Calculated properties

r2SCAN, harmonic predicts that α-silver gallium oxide (R3̄m) has a ratio of the lowest phonon gap's upper edge to its lower (1 if there is no gap) by r2SCAN of 1.03, a top of the phonon spectrum by r2SCAN of 700 cm⁻¹, a lowest optical phonon at Γ (negative if imaginary) by r2SCAN of 81 cm⁻¹, a mean frequency of Ag's vibrations by r2SCAN of 126 cm⁻¹, a root-mean-square displacement of Ag along one axis at 298 K by r2SCAN of 0.088 Å and a root-mean-square displacement of Ag along one axis at 0 K by r2SCAN of 0.0391 Å.
PBEsol predicts that BaPt₃Al₂ (P6/mmm) has a phonon-limited resistivity at 300 K along the best direction of 7.80 μΩ cm, a ratio of the highest to the lowest resistivity by direction of 3.96, a phonon-limited resistivity at 77 K by Ziman's formula of 3.08 μΩ cm, a rise of the phonon-limited resistivity with temperature at 300 K of 0.35 % per K, a Drude lifetime of the electrons at 300 K of 10.4 fs and a plasma energy in PBEsol of 5.49 eV.
PBE gives K₂PdC₂ (P3̄m1) a calculated band gap of 1.40 eV. In the lab, K2PdC2 (P-3m1) shows an optical gap of 2.55 eV (at the absorption edge's inflection point, at an unstated temperature, by diffuse reflectance, on a powder).
r2SCAN+rVV10 gives a (001) slab of Y₂CuO₂I₃ (Pm) (another termination) a surface energy of 0.13 J/m².
r2SCAN predicts that BaLaCuO₄ (P4/nmm) has a calculated band gap of 0.00 eV.
GW (G0W0@PBE) predicts that zinc-blende AlAs (F-43m) (+1% uniaxial strain along [111]) has a calculated smallest direct gap of 2.893 eV. When unstrained AlAs (F-43m) is measured, the smallest direct gap is 3.02 eV (at room temperature).
r2SCAN predicts that VWC (Pmn2₁) has a volume of 11.6 Å³ per atom.
r2SCAN predicts that ferroelectric LN has a formation energy of -2.80 eV per atom. In experiments on LiNbO3 (R3c), the formation enthalpy is -1338 kJ/mol.